Computed values

formula	space group	case	functional	electronic specific-heat coefficient γ [mJ/(mol K²)]	experiment
Ta4MnSi(101) slab	P4/mcc, No. 124	3.9 Å thick	PBEsol+DMFT	15.276	-
Y2PdGe	Amm2, No. 38	-	PBEsol+DMFT	4.400	-
Pd4AuSn(100) slab	C2/m, No. 12	8.4 Å thick	PBEsol+DMFT	4.974	-
Fe3N	P6322	-	PBEsol+DMFT	53.08	-
La3Ni2IrZn3	P-6	-	PBEsol+DMFT	14.634	-
La3Rh2In3	P-62m, No. 189	-	PBEsol+DMFT	11.400	-
TaIrRhZn	I-4m2, No. 119	-0.75% [001] uniaxial strain	PBEsol+DMFT	2.632	-
Fe5BSi2	I4/mcm, No. 140	-	PBEsol+DMFT	64.592	-
cubic perovskite LaNiO3	-	-	PBEsol+DMFT	7.350	LaNiO3 (R-3c): Sommerfeld coefficient = 11.7 mJ/(mol K²) (on a single crystal)
epsilon-CoSi	-	-	PBEsol+DMFT	0.992	Sommerfeld coefficient = 1.3 mJ/(mol K²)
TiSnS2Te2	P3m1	on the lattice of ZrSnS2Te2	PBEsol+DMFT	3.324	-
NiPt3	P4/nmm, No. 129	cell parameters taken from IrPt3	PBEsol+DMFT	27.024	-